Simulation summary

According to GGA-PBEsol, Pd2Ni6N (space group Fm-3m, cubic) (remark: without LO-TO splitting) has a top zone-centre optical mode of 547 1/cm.
At the r²SCAN level, SrBe2N2 (space group I4/mcm, tetragonal) shows a mass per unit volume of 3.75 g/cm^3, a ΔE vs. competing phases of -122 meV per atom and an E_coh of 5.02 eV per atom.
According to r²SCAN, ordered LaIn2.5Ga0.5 (space group Amm2, orthorhombic) (remark: metallic, and in good metals electrons carry most of the heat) has a ratio of bulk to shear moduli (K/G) of 1.94, a longitudinal sound velocity vL of 3.64 km/s, a sound velocity vT (shear mode) of 2.02 km/s, a vm of 2.25 km/s, a Debye temperature TD of 225 K and a κ_min of 0.48 W/m-K.
At the a Pourbaix diagram (r2SCAN+rVV10, with tabulated energies of ions and oxides) level, SrSn2Bi (space group R-3m, rhombohedral) (pH: 7) shows an energy above the Pourbaix hull at pH = 7 and E = 1.23 V of 4.86 eV per atom, a mole fraction of constituent elements other than O and H leached or evolved as gas at 1.23 V, pH 7 of 25 % and a volume ratio of oxygen-containing solid products to the parent phase at pH 7 and 1.23 V of 0.9.
At the r²SCAN level, Sc2CuAl (space group P4/mmm, tetragonal) shows a stiffness coefficient c11 of 130 GPa, a stiffness coefficient c12 of 57.8 GPa, a stiffness coefficient c13 of 73.0 GPa, a stiffness coefficient c33 of 121 GPa, a stiffness coefficient c44 of 74.6 GPa and a stiffness coefficient c66 of 69.0 GPa.
According to r²SCAN, CuGa2 (space group Fm-3m, cubic) has a stiffness coefficient c11 of 124 GPa, a stiffness coefficient c12 of 76.4 GPa and a stiffness coefficient c44 of 48.4 GPa.
At the r²SCAN level, Sc12Ni6Si (space group Im-3) shows a mass per unit volume of 4.29 g/cm^3.
According to r2SCAN+rVV10, the (100) surface of Cs2LiLuCl6 (space group Fm-3m) (ending in half a plane of Cs2Cl2 over LiLuCl4) has a Cl surface-atom displacement along the outward normal, referenced to the slab center of 0.10 Å and a Cs surface-atom displacement along the outward normal, referenced to the slab center of -0.17 Å.
According to r²SCAN, Sc2PtAl3 (space group P63/mmc) has a normalized volume derivative of the magnetic moment, (V/M)(dM/dV) of 1.08 and a bulk modulus of elasticity of 121 GPa.
According to r²SCAN, Chevrel phase MgMo6S8 has a Vzz(Mg) of -3.99 ×10²¹ V/m², a Mg quadrupolar asymmetry parameter ηQ of 0.00, a Mg quadrupolar coupling magnitude of 19.2 MHz, a highest NQR transition frequency for Mg of 5.76 MHz, a Vzz(Mo) of 3.01 ×10²¹ V/m² and a Mo quadrupolar asymmetry parameter ηQ of 0.22.
At the r2SCAN+rVV10 level, Fm-3m Ir(111) on P42/mnm RuO2(101) shows a work per unit area to separate the interface into two free surfaces of 2.57 J m-2, a shortest interatomic distance across the interface of 1.98 Å and a junction contact potential of 0.295 eV.
At the HSE06 with spin–orbit coupling level, TlPt2S3 (space group P-3m1) shows an intrinsic charge-carrier density (ni, 900 K) of 3e+16 cm^-3.
According to r²SCAN, MgScZr2N4 (space group Imma) has a CIELAB lightness L* of 38, a redness (a*) of -4, a CIELAB b* of -26 and a chroma in the CIE L*a*b* colour space of 27.
According to HSE, Mg on Hf's site next to Si on Hf's site in HfO2 (space group Pca21) (remark: the host may rearrange around Mg_Hf–Si_Hf(0)) has a metastable acceptor ionization energy (-/0) of 2.18 eV and a metastable acceptor level (-/0) below Ec of 3.91 eV.
According to r²SCAN, the (110) surface of Zr3WN6 (space group Cmc21) has a surface formation energy of 0.96 J m-2.
At the r2SCAN+rVV10 level, RbBa4Sb3O (space group I4/mcm, tetragonal) (300 K) shows a third-order force as a percentage of the second-order force for classical thermal displacements of 21, a 4ph percentage of the scattering rate of heat-carrying modes of 14 and a percentage of κ_lat carried by phonon coherences of 11.
At the r²SCAN level, Ba2Ru3O9 (space group I23) (remark: has imaginary modes) shows a phonon ω_min (imaginary modes negative) of -177 1/cm.
According to HSE, NaClF2 (space group P63/mmc) has a volume of 17.2 Å3/atom.
According to r2SCAN and r2SCAN+rVV10, Ge4SeS3 (space group P-1) has an electronic dielectric constant of 11.2, a lattice contribution to the static dielectric constant of 7.19, a refraction index of 3.35, an optical anisotropy Δn of 0.119, a reflectivity below the band gap of 0.292 and an electronic part of the polarisability (αel) of 32.1 Å³ per formula unit.
At the r²SCAN level, CaCuSb (space group P-6m2) shows an average QTAIM charge of Ca of 1.44 e, an average QTAIM charge of Cu of -0.30 e and an average QTAIM charge of Sb of -1.14 e.
According to r2SCAN with HSE06 band edges, a N dopant on a S site (N_S) in CuGaOS (space group P2_1/c, monoclinic) (at the chemical potential limit most favorable to the defect) has an energy of formation for net charge +1 with the electron chemical potential at the VBM of 3.28 eV, an energy of formation for net charge 0 with the electron chemical potential at the VBM of 2.84 eV and an energy of formation for net charge -1 with the electron chemical potential at the VBM of 2.97 eV.
At the r2SCAN+rVV10 level, K2Cd2SnTe4 (space group C2/m, monoclinic) shows a distance to the convex hull of 18 meV per atom, an E_coh of 2.73 eV per atom, a mass per unit volume of 5.03 g/cm^3 and a formation energy per atom including spin-orbit coupling of -0.725 eV per atom.
At the HSE06 with spin–orbit coupling level, electrons in the conduction band of NaBaPdH3 (space group P6_3/mmc, hexagonal) shows a thermopower at 300 K for a doping level of 1e+18 cm⁻³ of -590 μV K⁻¹, a thermopower at 300 K for a doping level of 1e+19 cm⁻³ of -393 μV K⁻¹, a thermopower at 300 K for a doping level of 1e+20 cm⁻³ of -206 μV K⁻¹ and a thermopower at 300 K for a doping level of 1e+21 cm⁻³ of -82 μV K⁻¹.
At the r2SCAN+rVV10 level, RbHoSe2 (space group R-3m, rhombohedral) (600 K) shows a median phonon mean free path for heat conduction of 8.7 nm, a median velocity of the phonons responsible for heat conduction of 1.8 km/s and a median τph (heat carriers) of 5.0 ps.
At the r²SCAN level, BaSrMnCu2As2O2 (space group I4mm) shows a density of states at the Fermi energy of 0.29 per eV per atom.
According to Stillinger-Weber (force field), ordered ZnSe0.5Te0.5 (space group I-42d, tetragonal) has an elastic stiffness c44 of 38.59 GPa, a Voigt-Reuss-Hill Poisson ratio ν_VRH of 0.313, a vL (polycrystal) of 4.631 km/s, a transverse wave speed cT in a polycrystalline solid of 2.418 km/s and a θD from the mean sound velocity of 273.2 K.
At the r2SCAN+U level, MnReF6 (space group R-3, rhombohedral) shows a saturation magnetic polarisation Js of 0.21 T.
According to r2SCAN+rVV10, C9H10EuNO12 (space group P-1, triclinic) has a distance to the convex hull of 112 meV per atom, an E_coh of 5.08 eV per atom and a mass per unit volume of 2.43 g/cm^3.
At the r2SCAN+rVV10 level, La9Bi5O5 (space group P4/n, tetragonal) shows a Bi 6p orbital occupancy per atom of 3.8, an occupied Bi 6p band center relative to the Fermi level of -2.42 eV, an O 2p orbital occupancy per atom of 4.7 and an occupied O 2p band center relative to the Fermi level of -5.36 eV.
According to r2SCAN+rVV10 shifted to the HSE06 gap, Rb3DyCl6 (space group P2_1/c, monoclinic) has a long-wavelength refractive index of 1.61, an electronic dielectric constant of 2.60, a real refractive index (589 nm) of 1.63, a Δn(λ → ∞) of 0.006, an optical birefringence at 589 nm of 0.006 and an Abbe no. of 45.
According to r²SCAN, Ge2P2S6 (space group P21/c) (at 600 K) has a third-order force as a percentage of the second-order force for classical thermal displacements of 24, a 4ph percentage of the scattering rate of heat-carrying modes of 18 and a percentage of κ_lat carried by phonon coherences of 25.
At the r²SCAN level, ordered VFeCoGe0.5Si0.5 (space group P-4m2, tetragonal) shows a plasma frequency of 1.72 eV, a root-mean-square Fermi velocity of 2.09 ×10⁵ m/s, an electrical resistivity times electron MFP of 35.6 ×10⁻¹⁶ Ω m², a minimum plasma frequency of 1.71 eV, a maximum Drude plasma frequency of 1.72 eV and a ρ0λ along the best axis of 35.1 ×10⁻¹⁶ Ω m².